First-principles data

CsCuF3 in P4/mbm was studied in DFT (PBEsol) (remark: doubtful), where its incompressibility equals 33 GPa.

CoGe in P6/mmm was studied in r2SCAN meta-GGA, where its incompressibility equals 178 GPa.

Within r²SCAN+rVV10, Ni5GaSe2 in I4/mmm is found to have an incompressibility of 59 GPa.

Within r2SCAN meta-GGA, LaNiCuAl5 in Imm2 is found to have an incompressibility of 100 GPa.

Within DFT (PBEsol), SrTiF6 in R-3m is found to have an incompressibility of 63 GPa.

Within r2SCAN meta-GGA, Sr2NiZn3Ge4 in P-4m2 is found to have an incompressibility of 71 GPa.

Within r2SCAN meta-GGA, Ca2Cu3ZnAl4 in P-4m2 is found to have an incompressibility of 75 GPa.

TaNb2Mn3 in P4/mmm was studied in r2SCAN meta-GGA, where its incompressibility equals 239 GPa.

Within r²SCAN+rVV10, Ni2PdTe6 in P-31m is found to have an incompressibility of 58 GPa.

BaGa2Ge2O8 in C2/c was studied in r2SCAN meta-GGA, where its incompressibility equals 74 GPa.

HfBe2C2 in P-3m1 was studied in r2SCAN meta-GGA, where its incompressibility equals 224 GPa.

MgZr2Ti in P4/mmm was studied in r2SCAN meta-GGA, where its incompressibility equals 76 GPa.

Fe7Si6 in R-3 was studied in r2SCAN meta-GGA, where its incompressibility equals 271 GPa.

Ti8C5O3 in R-3m was studied in r2SCAN meta-GGA, where its incompressibility equals 250 GPa.

HfSH2 in R3m was studied in DFT (PBEsol), where its incompressibility equals 132 GPa.

TiMnRhSi in F-43m was studied in DFT-LDA, where its incompressibility equals 259 GPa.

Within r2SCAN meta-GGA, NiVO4 in C2/m is found to have an incompressibility of 145 GPa.

inverse spinel MgFe2O4 in Imma was studied in rigid-ion Morse (force field), where its incompressibility equals 193 GPa. Experiment gives MgFe2O4 (spinel, Fd-3m) a bulk modulus of 170.5 GPa (300 K, powder XRD equation of state).

C6H6LaNO8S in P-1 was studied in r²SCAN+rVV10, where its incompressibility equals 39 GPa.

Within r2SCAN meta-GGA, CoRuO4 in Cmmm is found to have an incompressibility of 273 GPa.

Within r2SCAN meta-GGA, Zr3Ni2Si4 in C2/m is found to have an incompressibility of 166 GPa.

Within r2SCAN meta-GGA, SrCaLaSbO6 in Pc is found to have an incompressibility of 132 GPa.

Within r2SCAN meta-GGA, Hf6CoP2 in P-62m is found to have an incompressibility of 152 GPa.

Within r2SCAN meta-GGA, perovskite SrIrO3 in Pnma is found to have an incompressibility of 189 GPa. As measured, it has a bulk modulus of 187.1 GPa.

BaNi9P5 in P63/mmc was studied in r2SCAN meta-GGA, where its incompressibility equals 170 GPa.

Ti2MnPdPt2Al2 in P-4m2 was studied in r2SCAN meta-GGA, where its incompressibility equals 158 GPa.

Y5ON4 in Immm was studied in r2SCAN meta-GGA, where its incompressibility equals 168 GPa.

Y6Ru5Ag in Immm was studied in r2SCAN meta-GGA, where its incompressibility equals 110 GPa.

Fe4Al in I4/m was studied in r2SCAN meta-GGA, where its incompressibility equals 156 GPa.

Hf2SnC MAX phase was studied in PET-OMat, Reuss's bound at 300 K, on a structure that the potential relaxed and DFT didn't, where its incompressibility equals 136 GPa. Measurements on it find a bulk modulus of 169 GPa (MAX phase).

Sc2MoAl3 in R-3m was studied in DFT (PBEsol), where its incompressibility equals 111 GPa.

Sc3Ag2Al in P4/mmm was studied in r2SCAN meta-GGA, where its incompressibility equals 86 GPa.